Within PBEsol, NbMo2O6 in P42/mnm is found to have a formation energy of -2.2 eV per atom. O substituting for P (O_{P}) in CdSnSbP in Cc was studied in r2SCAN+rVV10 with HSE06 band edges (remark: further charges may be stable), where its zero phonon line (electron capture at charge 0) equals 0.30 eV, its relaxation energy (electron capture at charge 0) equals 0.42 eV, its mean phonon energy (electron capture at charge 0) equals 14 meV, its lower bound on the Huang Rhys factor (electron capture at charge 0) equals 30.4 and its classical barrier to nonradiative capture (electron capture at charge 0) equals 0.01 eV. Within PBEsol, PuO2 in Fm-3m (remark: doubtful) is found to have a density of states within about 0.4 eV of the Fermi level of 1.139 states/eV per atom and a spin polarisation near the Fermi level of 100 %. Within r2SCAN+rVV10, Cs2KYAs2 in Ibam is found to have a mean Bader basin volume (Cs) of 43.4 Å³, a mean Bader basin volume (K) of 22.0 Å³, a mean Bader basin volume (Y) of 18.4 Å³ and a mean Bader basin volume (As) of 50.9 Å³. Within r²SCAN, Mg2RuIrSn4 in Amm2 is found to have a bulk modulus of 102 GPa. Within r2SCAN + spin-orbit coupling, chalcopyrite In0.5Al0.5As in I-42d is found to have a valence split off energy of 0.31 eV, a valence spin splitting of 0.00 meV and a conduction spin splitting of 0.00 meV. Ra2LaCu2CoO7 in Pmmm was studied in r2SCAN+U, where its sizes of spin moments (with spin-orbit coupling, Cu) equals 0.50 μB and its sizes of spin moments (with spin-orbit coupling, Co) equals 1.71 μB. Within HSE06, Mg4BC in P-3m1 (ordered P-3m1 structure with 0% unlike-atom pairs) is found to have a density of states within about 0.4 eV of the Fermi level of 0.210 states/eV per atom. Zr2AgN in Cmcm was studied in r²SCAN, where its interband ε2 (0.5 eV) equals 48, its interband ε2 (0.75 eV) equals 39, its interband ε2 (1 eV) equals 36, its interband ε2 (1.25 eV) equals 36, its interband ε2 (1.5 eV) equals 29 and its interband ε2 (2 eV) equals 17. Na3Sr3Sb2Bi in P-62m was studied in PET-OMat-S (machine-learned potential), where its volume equals 33 Å³ per atom. Within r2SCAN+U, Zn2NiV3O8 in C2 is found to have a gap slope with pressure of -2.9 meV/GPa, a computed gap slope with log volume of 0.53 eV, a computed least direct gap slope with log volume of 0.51 eV, a log moment slope with log volume of 0.14 and a hydrostatic bulk modulus of 185 GPa. Within r²SCAN, C40 TiSi2 in P6222 is found to have a mean linear thermal expansion (1000 K) of 11.1 ppm/K and a mean linear thermal expansion (1300 K) of 11.2 ppm/K. a two-layer CdAlCl4 slab was studied in r2SCAN+rVV10, where its work of separation equals 0.168 J/m², its shear stiffness equals 7.6 GPa/nm and its gap between the layers' outermost nuclei equals 3.055 Å. WTa5Ti2 in P-4m2 was studied in HSE06, where its density of states within about 0.2 eV of the Fermi level equals 0.751 states/eV per atom, its shear modulus (Hill average) equals 55.45 GPa, its Young's modulus (Hill average) equals 152.4 GPa, its elastic constant C11 equals 272.9 GPa, its elastic constant C12 equals 136.4 GPa and its elastic constant C13 equals 185.1 GPa. Sr4PdSe3 in R-3m was studied in r2SCANh, where its volume equals 31 Å³ per atom. Ba4Hf3TiO12 in Amm2 (at 600 K) was studied in r²SCAN, where its cubic forces at classical thermal displacements percent of harmonic equals 20 and its four phonon percent of heat carrying phonons scattering equals 17. Within r²SCAN, a TiNb3C2N2(100) slab in I4/mmm (4.4-Å-thick slab) is found to have a density of states within about 0.2 eV of the Fermi level of 0.430 states/eV per atom. Within r²SCAN, γ-CuTi-type TiAg is found to have a reflectance (450 nm) of 65 %, a reflectance (550 nm) of 63 %, a reflectance (633 nm) of 64 % and a reflectance (650 nm) of 64 %. LaCuGe2 in Cmcm was studied in r²SCAN, where its mean Bader charge (La) equals 1.52 e, its mean Bader charge (Cu) equals -0.28 e and its mean Bader charge (Ge) equals -0.62 e. Within r²SCAN, Rb2Zn3RuF12 in R-3m is found to have a Curie Weiss temperature of -0.84 K. Within r²SCAN, La2CuN2F2 in I4/mmm is found to have a width of hyperbolic range of 0.97 eV and a mean interband ε2 from 800 to 2500 nm of 1.1. N substituting for O (N_{O}) in LuCu6O8 in I4/mmm (substitution level 1/16) was studied in r²SCAN, where its lattice constant a equals 6.483 Å, its lattice constant c equals 9.169 Å, its mean distance from the doped site to its 3 nearest neighbours equals 1.871 Å and its change in volume per atom equals -0.155 %. Within r2SCAN+rVV10 with HSE06 band edges, P-3m1 Ge2Sb2Te5(0001) on Pca21 ZrO2(100) is found to have a valence offset (film less substrate) of 3.49 eV and a conduction offset (film less substrate) of -1.68 eV. monoclinic Cu2GeS3 in Cc (+1.5% biaxial strain in the (001) plane, other dimensions held) was studied in HISS, where its computed band gap equals 2.0 eV. In the lab, unstrained Cu2GeS3 (Cc) shows a band gap of 1.59 eV (exciton photoluminescence). Within r²SCAN, Sr2CuGeSi2 in Pmm2 (spin-orbit: if heavy) is found to have a logarithmic mean energy of the phonons that couple in r2SCAN, with any correction for spin-orbit coupling of 17.7 meV, a London penetration depth without defects in r2SCAN, with any correction for spin-orbit coupling of 74 nm, a coherence length without defects in r2SCAN, with any correction for spin-orbit coupling of 3904 nm and a product of λ and the phonons' mean square energy in r2SCAN, with any correction for spin-orbit coupling of 181 meV². BaMgGe2 in Pnma was studied in r²SCAN, where its states at the Fermi level equals 0.17 per eV per atom. Ba2NiTe3O12 in R-3m was studied in HSE06, where its electronic permittivity equals 3.61, its refractive index equals 1.90, its birefringence equals 0.011, its reflectance below the gap equals 0.096 and its electronic polarisability equals 28.8 Å³ per formula unit. Within r²SCAN, LuRhIn in Pnma is found to have an electrons per atom (filled shells, Lu 5d) of 2.0, a band centre from the Fermi level (filled shells, Lu 5d) of -2.56 eV, an electrons per atom (filled shells, Lu 4f) of 14, a band centre from the Fermi level (filled shells, Lu 4f) of -5.01 eV, an electrons per atom (filled shells, Rh 4d) of 8.5 and a band centre from the Fermi level (filled shells, Rh 4d) of -2.37 eV. Na3HoCl6 in P21/c was studied in PBEsol, where its magnetic moment equals 0.4 μB per atom. Within r2SCAN+U, Li2Fe(SO4)2 in P21/c is found to have a bulk over shear modulus of 1.73, a longitudinal sound speed of 5.54 km/s, a transverse sound speed of 3.16 km/s, a mean sound speed of 3.51 km/s, a Debye temperature of 460 K and a minimum lattice thermal conductivity of 1.3 W/(m K). BaZnAl2 in R3m was studied in r²SCAN, where its resistivity times mean free path along worst axis equals 30.0 ×10⁻¹⁶ Ω m². Ca3Ag2InAl6 in R-3m was studied in r²SCAN, where its unscreened plasma energy of free electrons equals 4.70 eV, its least unscreened plasma energy over polarisations equals 3.69 eV, its lowest plasmon equals 12.50 eV, its plasmonic quality −ε1/ε2 at 633 nm equals 0.25, its sunlight absorbed by an opaque piece equals 34 % and its daylight through a 10 nm film equals 21 %.